DFT results

Within r²SCAN with HSE06 band edges, Mg on Y's site in YAl3N4 (space group Cm) (remark: Its formation energy is below zero at every Fermi level, so either the crystal takes up this defect in bulk, or a competing phase that would limit it isn't listed) is found to have a number of unpaired spins in charge state +1 of 0.00, a number of unpaired spins in charge state 0 of 1 and a number of unpaired spins in charge state -1 of 0.00.

the In-Al-Bi compound InAl3Bi4 (space group P3m1) was studied in PBEsol+SOC, where its frequency of the lowest Γ-point optical mode (negative values denote imaginary frequencies) equals 20.83 1/cm.

Ga2(TeO3)3·3H2O (space group R3c) was studied in r²SCAN, where its linear pressure coefficient of Eg equals -36.3 meV/GPa, its calculated V(dE_g/dV) equals 1.81 eV, its calculated derivative of the smallest direct gap with respect to ln V equals 1.74 eV and its bulk modulus under hydrostatic loading equals 49.9 GPa.

Within r²SCAN, Al4AsSb3 (space group P-4m2) (uniaxial [100] strain of -1%) is found to have a calculated smallest valence-to-conduction band gap at the same k-point of 1.184 eV.

Within r²SCAN+rVV10, the sodium lead gallium bromide NaPb2GaBr6 (space group R3) is found to have a calculated bandgap of 2.77 eV.

Within HSE, a (110) surface slab of Sc-Zr-Zn compound Sc2ZrZn (film thickness ~9 Å, plane indexed on the ordered lattice, Y replacing the outermost Sc atoms) is found to have a work function Φ of 3.38 eV.

Within r²SCAN+U, the cerium oxide Ce2O3 (space group P-3m1) is found to have an incompressibility of 126 GPa. When it is measured, the bulk modulus is 107 GPa (hexagonal A-type, powder, 300 K, angle-dispersive X-ray diffraction in diamond anvil cell).

Ir5Ru (space group P4/mmm) was studied in GGA-PBEsol, where its density of electronic states g(E) within roughly 0.2 eV on either side of the Fermi level equals 0.926 states/eV per atom, its intraband plasma frequency ωp (isotropic average) equals 9.647 eV, its free-carrier plasma energy in the ab plane equals 9.989 eV, its c-axis unscreened plasma energy equals 8.924 eV, its orientation-averaged ρλ product equals 4.191 10⁻¹⁶ Ω m² and its product of resistivity and electron mean free path in the ab plane equals 3.871 10⁻¹⁶ Ω m².

F-43m GaAs(100) on P42/nmc ZrO2(001) was studied in r²SCAN+rVV10 with HSE06 band edges, where its valence band lineup (GaAs measured from ZrO2) equals 4.47 eV and its conduction band lineup (GaAs measured from ZrO2) equals 0.0821 eV.

the Sc-Pd-Sn compound ScPd6Sn (space group P4/mmm) was studied in r²SCAN, where its elastic constant C11 equals 267 GPa, its elastic constant C12 equals 92.6 GPa, its elastic constant C13 equals 134 GPa, its elastic constant C33 equals 224 GPa, its elastic constant C44 equals 82.9 GPa and its elastic constant C66 equals 37.5 GPa.

Within r²SCAN, HfLaSbO6 (space group P312) is found to have an electron effective mass m* of 0.55 m₀.

A vanadium dopant on a Ti site in TiGe2O6 (space group C2/c) was studied in r²SCAN with HSE06 band edges (remark: further charges may be stable), where its number of unpaired spins in charge state +1 equals 0.00, its number of unpaired spins in charge state 0 equals 1 and its number of unpaired spins in charge state -1 equals 2.

Within r²SCAN+rVV10, the cesium rubidium copper antimonide Cs2Rb3CuSb2 (space group R-3m) is found to have a Cu quadrupolar coupling constant CQ (absolute value) of 47.5 MHz, a frequency of the uppermost Cu NQR line of 23.8 MHz, a Sb-site Vzz of 1.59 ×10²¹ V/m², an asymmetry parameter η of the Sb EFG tensor of 0.00, a Sb quadrupolar coupling constant CQ (absolute value) of 20.9 MHz and a frequency of the uppermost Sb NQR line of 6.28 MHz.

Within r²SCAN+U, the strontium chromium niobium oxide Sr2CrNbO6 (space group C2/m) is found to have a calculated bandgap of 2.22 eV. In experiments on Sr2CrNbO6 (Fm-3m), the band gap is 2.36 eV (diffuse reflectance).

Within r²SCAN, Zr2S3 (space group P-31c) is found to have a ħω_p of 2.86 eV, an RMS Fermi velocity of 4.06 ×10⁵ m/s, a λ × ρ0 of 25.0 ×10⁻¹⁶ Ω m², a ħω_p,min of 1.48 eV, a maximum plasma frequency of 3.34 eV and a resistivity × MFP along the best axis of 18.5 ×10⁻¹⁶ Ω m².

Within HSE, MgZnC2N4 (space group I212121) is found to have a calculated bandgap of 5.10 eV.

InB4NSb4 (space group R3m) was studied in r²SCAN, where its volume equals 17.8 Å³ per atom.

A (001)-oriented surface of Sr-Ir-In-Ga compound SrIrIn2Ga2 (space group Pmma) (d_slab = 21.8 Å) was studied in HSE, where its calculated bandgap equals 0.00 eV.

Within r²SCAN, NaLa(SO4)2·H2O (space group P3121) is found to have a powder SHG coefficient of 0.01 pm/V, a maximum SHG coefficient d for parallel pump and harmonic polarizations of 0.01 pm/V and a Miller δ of 0.001 pm/V.

Au2SbAs (space group R-3m) was studied in r²SCAN, where its volume-normalized absorption cross section of a small nanosphere in water (400–700 nm) equals 9.2 μm²/μm³ and its volume-normalized absorption cross section of a small nanosphere in water (700–1350 nm) equals 1.5 μm²/μm³.

Ga3AlP2Sb2 (space group C2) (biaxially strained by -3% in the (100) plane) was studied in PET-OMAD-S (machine-learned potential), where its volume equals 23.2 Å³ per atom.

SrCuPuS3 (space group Cmcm) was studied in r²SCAN shifted to the HSE06 gap, where its a-axis refractive index at 589 nm equals 2.13, its refractive index at 589 nm for light polarized along b equals 2.52 and its index of refraction for c-polarized light (589 nm) equals 2.87.

auricupride (Cu3Au) was studied in r²SCAN+rVV10, where its density of electronic states g(E) within roughly 0.4 eV on either side of the Fermi level equals 0.281 states/eV per atom.

Within r²SCAN, Cd2OS (space group Cmc21) is found to have an n-type DOS effective mass of 0.12 m₀, a conduction band effective density of states Nc at 300 K of 1.1e+18 cm^-3, an energy offset of the second conduction band from the first of 2.01 eV, an effective hole mass of 0.77 m₀, a hole DOS mass mdh of 2.8 m₀ and a 300 K effective density of valence-band states NV of 1.1e+20 cm^-3.